Computed values

Formula  Space group  Case  experimental value  Theory  Remark  Result
YTiNi2  #123  -  -  DFT-r2SCAN  -  principal EFG component V_zz at the Ni site -5.30 ×10²¹ V/m²; nickel electric field gradient (EFG) asymmetry parameter 0.00; size of the Ni NMR quadrupolar coupling C_Q 20.8 MHz; maximum nickel nuclear quadrupole resonance (NQR) frequency 10.4 MHz
Ba4Pd3  #220  -  -  DFT-r2SCAN  -  unscreened Drude plasma energy 1.98 eV; lowest volume plasmon energy E_p 7.22 eV; solar energy absorption of an opaque layer 54 %; VLT (10 nm film) 41 %; average interband ε₂ between 800 and 2500 nm 17
RbNpN2  C2/m  -  -  DFT-HSE06  -  calculated energy band gap 2.11 eV
RbFePaO4  #74  -  -  DFT-HSE06  -  calculated minimum direct band gap 3.59 eV; calculated SOC-corrected band gap 3.51 eV
AgMg2GaTe4  I-42m  -  -  r2SCAN+rVV10  -  average QTAIM atomic volume of Ag 25.8 Å³; average QTAIM atomic volume of Mg 7.6 Å³; average QTAIM atomic volume of Ga 17.9 Å³; average QTAIM atomic volume of Te 48.8 Å³
Re3Si4  #139  -  -  PET-OMat-S (machine-learned potential)  without LO-TO splitting  highest-frequency Γ mode without LO–TO splitting 418 cm⁻¹
VP2Se6  #146  -  -  r2SCAN+rVV10  -  density 4.42 g/cm^3
tetragonal TiH2  -  -  -  DFT-r2SCAN  -  G 24 GPa; Young's modulus E 69 GPa
AlSiTe3  #162  -  -  r2SCAN+rVV10  -  Al-projected mean phonon frequency 215 cm⁻¹; Si-projected mean phonon frequency 340 cm⁻¹; Te-projected mean phonon frequency 103 cm⁻¹
BeZnSe2  #122  -  -  DFT-r2SCAN  -  orientationally averaged electronic relative permittivity ε_r,∞ 5.997; directionally averaged long-wavelength refractive index 2.449; extraordinary minus ordinary refractive index -0.032
Sc4GeSiC  #63  -  -  DFT-r2SCAN  -  second-order elastic constant C44 50.9 GPa; second-order elastic constant C55 103 GPa; second-order elastic constant C66 50.9 GPa
ordered In0.5Al0.5As  #160  -  -  HSE06 with spin–orbit coupling  -  intrinsic S at T = 900 K (DOS scattering model) -708 uV/K
Sc4Ti3O12  #1  300 K  -  DFT-r2SCAN  -  third- to second-order force ratio F_3/F_2 in percent at classical thermal displacements 13; % of heat-carrying phonon scattering from 4ph processes 12; percentage of κ_lat carried by phonon coherences 40
La3Rh4Bi2Sb2  #164  -  -  DFT-r2SCAN  -  wavelength at the reflectance minimum 610 nm; R_min at the reflectivity dip 45 %
B19 MoPt  -  -1% uniaxial deformation along [001]  -  DFT-r2SCAN  without LO-TO splitting  highest-frequency Γ mode without LO–TO splitting 228 cm⁻¹
Ta4Au2CN  #164  -  -  DFT-r2SCAN  -  per-atom electron population of the occupied Ta(5d) states 3.7; E_F-referenced center of mass of the occupied Ta 5d partial DOS -3.37 eV; per-atom electron population of the occupied Au(5d) states 9.5; E_F-referenced center of mass of the occupied Au 5d partial DOS -4.99 eV; per-atom electron population of the occupied C(2p) states 3.3; E_F-referenced center of mass of the occupied C 2p partial DOS -5.14 eV
Fe2VSe4  #12  -  -  DFT-r2SCAN  -  second-order elastic constant C11 31.1 GPa; second-order elastic constant C12 20.5 GPa; second-order elastic constant C13 27.7 GPa; second-order elastic constant C22 107 GPa; second-order elastic constant C23 30.1 GPa; second-order elastic constant C33 80.3 GPa
Ba5I2O12  #62  -  -  DFT-r2SCAN  -  minimum iodine–oxygen bond distance d_min 1.87 angstrom; minimum barium–oxygen bond distance d_min 2.56 angstrom
Ca3SbO6  #12  -  -  DFT-r2SCAN  -  Drude plasma energy ħΩ_p 0.65 eV; rms electron group velocity at E_F 1.32 ×10⁵ m/s; interconnect figure of merit ρλ 168 ×10⁻¹⁶ Ω m²; ω_p,min 0.38 eV; plasma frequency along the direction where it is highest 0.84 eV; resistivity–mean free path product along the best axis 109 ×10⁻¹⁶ Ω m²
Ca2Ag2Al3  #12  Pd_Ag, substituted fraction x = 1/12  -  MS1  -  near-Fermi-level density of states (DOS, window half-width ≈ 0.4 eV) 0.455 states/eV per atom
LiI  P-3m1  -1% uniaxial strain along [1-100]  unstrained LiI (Fm-3m): volume 27.00 Å³/atom (diffraction)  vdW-DF2  -  volume per atom 34.5 Å^3/atom
ZrTaAlC  #187  -  -  DFT-r2SCAN  -  principal EFG component V_zz at the Zr site 3.86 ×10²¹ V/m²; zirconium electric field gradient (EFG) asymmetry parameter 0.00; size of the Zr NMR quadrupolar coupling C_Q 16.4 MHz; maximum zirconium nuclear quadrupole resonance (NQR) frequency 4.93 MHz; principal EFG component V_zz at the Ta site 6.89 ×10²¹ V/m²; tantalum electric field gradient (EFG) asymmetry parameter 0.00
SrPuGeO5  #15  -  -  DFT-r2SCAN  -  formation energy -2.84 eV/atom
C15H13BrCl2N2O3  #2  -  -  r2SCAN+rVV10  -  electron effective mass along a direction 2° from [100] 4.4 mₑ; effective electron mass along a direction 5° from [010] 42 mₑ
Sr3Au3In8  Immm  -  -  DFT-r2SCAN  -  width of the hyperbolic region 0.00 eV; average interband ε₂ between 800 and 2500 nm 41
GdMg2MnH8  #164  -  -  DFT-r2SCAN  -  Bader partial charge averaged over Gd sites 1.89 e; Bader partial charge averaged over Mg sites 1.66 e; Bader partial charge averaged over Mn sites 0.11 e; Bader partial charge averaged over H sites -0.67 e
Zr6MnSi2  #189  -  -  DFT-r2SCAN  -  second-order elastic constant C11 191 GPa; second-order elastic constant C12 73.1 GPa; second-order elastic constant C13 86.8 GPa; second-order elastic constant C33 132 GPa; second-order elastic constant C44 71.9 GPa
ScTiIrO6  #163  -  -  DFT-r2SCAN  -  AFM–PM transition temperature T_N 236 K; MFA critical temperature T_c 388 K; asymptotic Curie temperature 364 K; bandwidth of the spin-wave dispersion 149 meV; spin-wave velocity along the fastest direction 8.7 km s⁻¹; magnon velocity (minimum) 2.2 km s⁻¹
La4S2TeSeH4  #12  +2.4% (001) biaxial strain  -  PET-MAD-S 1.6 (machine-learned potential)  -  E(ε) − E(0) 9.914 meV atom⁻¹; ⟨σ_∥⟩ (tension positive) 3.165 GPa
Cs3InO3  P21/c  at 300 K  -  r2SCAN+rVV10  -  phononic part of the thermal conductivity for heat flow along the crystallographic a axis 0.68 W/m·K; κ_L,b 0.71 W/m·K; c-axis lattice thermal conductivity 0.80 W/m·K
ZnGeAsP (010) surface  #9  terminated by ZnGeAsP over ZnGeAsP  -  DFT-r2SCAN  -  outward displacement of the outermost Zn atoms relative to the slab centre -0.37 angstrom; outward displacement of the outermost As atoms relative to the slab centre 0.13 angstrom; outward displacement of the outermost P atoms relative to the slab centre 0.30 angstrom; outward displacement of the outermost Ge atoms relative to the slab centre -0.45 angstrom
Rb2SiOSe2  C2/m  -  -  r2SCAN+rVV10 shifted to the HSE06 gap  -  long-wavelength refractive index 1.85; high-frequency dielectric constant ε_∞ 3.40; index of refraction n for 589 nm light 1.90; long-wavelength birefringence 0.215; birefringence (λ = 589 nm) 0.251; constringence 22